First-principles data

Ga2Te5 (Cc), electrons; HSE06 + spin-orbit coupling; S (600 K, doping 1e+18 cm⁻³): -612 uV/K; S (600 K, doping 1e+19 cm⁻³): -414 uV/K; S (600 K, doping 1e+20 cm⁻³): -216 uV/K; S (600 K, doping 1e+21 cm⁻³): -39 uV/K
C3 Ge4 Si5 (P3m1), +0.8% biaxial strain parallel to (0001); GFN1-xTB (tight binding); cell volume per atom: 17 Å³/atom
Ca1 Ir1 Sb2 (P4/nmm); r2SCAN; unscreened intraband plasma energy: 4.74 eV; smallest eigenvalue of the unscreened plasma frequency tensor: 2.32 eV; position of the lowest plasmon resonance: 16.01 eV; plasmonic quality factor −ε_1/ε_2 at 633 nm: 0.29; solar absorptance at zero transmittance: 39 %; visible transmittance T_vis at a film thickness of 10 nm: 30 %
La1 Rh1 Sb2 (P4/nmm); r2SCAN+rVV10; N(E_F) including spin-orbit coupling: 0.62 per eV per atom
C7H5CuN6S (P21/c); r2SCAN+rVV10; B/G ratio: 3.36; longitudinal elastic wave velocity (v_l): 3.97 km s⁻¹; S-wave velocity V_S: 1.83 km s⁻¹; mean acoustic wave velocity: 2.06 km s⁻¹; Debye temperature T_D: 277 K; minimal lattice thermal conductivity (k_min): 0.86 W/(m·K)
F4 Mg1 Mn1 (P21/c), oxygen on the fluorine site (next to 1 Mg and 2 Mn), 1 of 24 replaced; HSE06; cell length a: 5.724 Å; unit-cell edge length b: 4.769 Å; lattice constant c: 5.674 Å; doped-site bond distance d_avg, averaged over the 3 nearest neighbours: 1.930 Å; change in cell volume per atom: -1.250 %
In2SiO (I-42d); PBEsol; C33: 104.3 GPa; C44: 30.40 GPa; Poisson's ratio (Hill): 0.381
Co3 Cu4 Ir1 Te8 (R-3m); r2SCAN; cell volume per atom: 24 Å³/atom
Fr2 Te4 U1 (I4/mmm); r2SCAN+rVV10; minimum U–Te interatomic distance: 2.88 Å; minimum Fr–Te interatomic distance: 3.92 Å
Ca2 Ga1 Ir2 Sn3 (Cm); r2SCAN; electronic DOS at the Fermi energy: 0.40 per eV per atom
glassy Si0.59Ge0.24Al0.17O1.915; r2SCAN+rVV10 (remark: a learned potential made the glass); harmonic vibrational heat capacity per unit mass at 500 K: 0.845 J/g·K; harmonic vibrational heat capacity per unit mass at 600 K: 0.895 J/g·K
Al1 Ni1 Yb1 (P-62m); r2SCAN; ħΩ_p: 3.1 eV; ⟨v_F²⟩^(1/2): 0.23 ×10⁶ m/s; Allen–Dynes logarithmically averaged phonon energy: 15 meV; λ-weighted rms phonon frequency √⟨ω²⟩: 18 meV; λ⟨(ħω)²⟩: 120 meV²; phonon energy at which the cumulative electron-phonon coupling λ(ω) reaches half its total: 16 meV
Mo1 O6 Sb2 (P-1), positive charge carriers (holes); r2SCAN + spin-orbit coupling; S (900 K, doping 1e+18 cm⁻³): 742 uV/K; S (900 K, doping 1e+19 cm⁻³): 544 uV/K; S (900 K, doping 1e+20 cm⁻³): 346 uV/K; S (900 K, doping 1e+21 cm⁻³): 150 uV/K
V1 W7 (R-3m); r2SCAN; CIELAB lightness L*: 79; a* value: 2; b*: 3; C* value in CIELAB color space: 4
Y4MgRu2Ag (R-3m); r2SCAN; ε′(633 nm): 0.04; dielectric loss factor ε″ at 633 nm wavelength: 15
Ba7 F34 Fe6 Mn1 (C2/m); r2SCAN+U and HSE06; highest longitudinal-optic (LO) polar mode frequency: 584 cm^-1
Mo0.119Cr0.881Si2 (P6222), substitutionally disordered alloy; r2SCAN; cell volume per atom: 12 Å³/atom
Pm-3m BaSnO3(110)/I4/m Ba2CaWO6(112) interface, coincidence cell 3; r2SCAN+rVV10 with HSE06 band edges; valence band offset (film relative to the substrate): 0.0879 eV; conduction band offset (film relative to the substrate): -1.57 eV
Fe1 Ir2 Mo1 (P4/mmm), -1.2% uniaxial deformation along [001]; MACE-MPA-0 (machine-learned potential); strain energy per atom: 2.552 meV/atom; uniaxial stress (tension positive): -4.765 GPa
CH2ClI (Pna21); r2SCAN+rVV10 shifted to the HSE06 gap; refractive index in the long-wavelength limit: 1.82; high-frequency dielectric constant: 3.33; real refractive index (589 nm): 1.87; birefringence in the long-wavelength limit: 0.187; birefringence at 589 nm: 0.212; Abbe number: 27
Ca7 Cu17 O24 (Pm); r2SCAN; cell volume per atom: 12 Å³/atom
orthorhombic indium orthovanadate; HSE06; cell volume per atom: 14 Å³/atom; vs experiment: volume 13.53 Å³/atom (diffraction)
Cs3 Se6 Sr2 U1 (C2/m); r2SCAN+rVV10; cell volume per atom: 35 Å³/atom
CeScI4 (P2/m); r2SCAN+rVV10; cell volume per atom: 37 Å³/atom
Nb1 Rb1 S5 (P21/c); r2SCANh; calculated minimum direct band gap: 2.27 eV; calculated SOC-corrected band gap: 2.22 eV; mass density: 3.19 g/cm³; energy relative to competing phases: -2 meV/atom
SrCdGeS4 (Ama2); r2SCAN+rVV10; bulk elastic modulus: 42 GPa
Au1 Ni1 Pt2 (R-3m); r2SCAN; N(E_F) including spin-orbit coupling: 0.58 per eV per atom
Na1 S2 Tb1 (R-3m), positive charge carriers (holes); HSE06; S (300 K, doping 1e+18 cm⁻³): 600 uV/K; S (300 K, doping 1e+19 cm⁻³): 404 uV/K; S (300 K, doping 1e+20 cm⁻³): 224 uV/K; S (300 K, doping 1e+21 cm⁻³): 94 uV/K
La1 O6 Sb1 Zr1 (P312); r2SCAN; hull distance: 50 meV/atom; cohesive energy E_c: 6.16 eV per atom; mass density: 5.69 g/cm³; formation enthalpy with spin-orbit coupling: -2.914 eV per atom
S2 Sc4 Si1 (C2/m); r2SCAN; bulk elastic modulus: 77 GPa
Ba1 O6 Sr2 U1 (Pc); r2SCAN shifted to the HSE06 gap + spin-orbit coupling; photon energy hν at the 1 per micron onset of direct absorption: 4.00 eV; calculated E_onset − E_g: 0.16 eV; photon energy hν at the 10 per micron onset of direct absorption: 5.44 eV; direct absorption coefficient at 589 nm: 0.00 per μm; ideal PCE at 0.5 μm absorber thickness (direct transitions only): 0.1 %
CaPdAg3 (P21/m); r2SCAN; ε′(633 nm): -8.7; dielectric loss factor ε″ at 633 nm wavelength: 7.3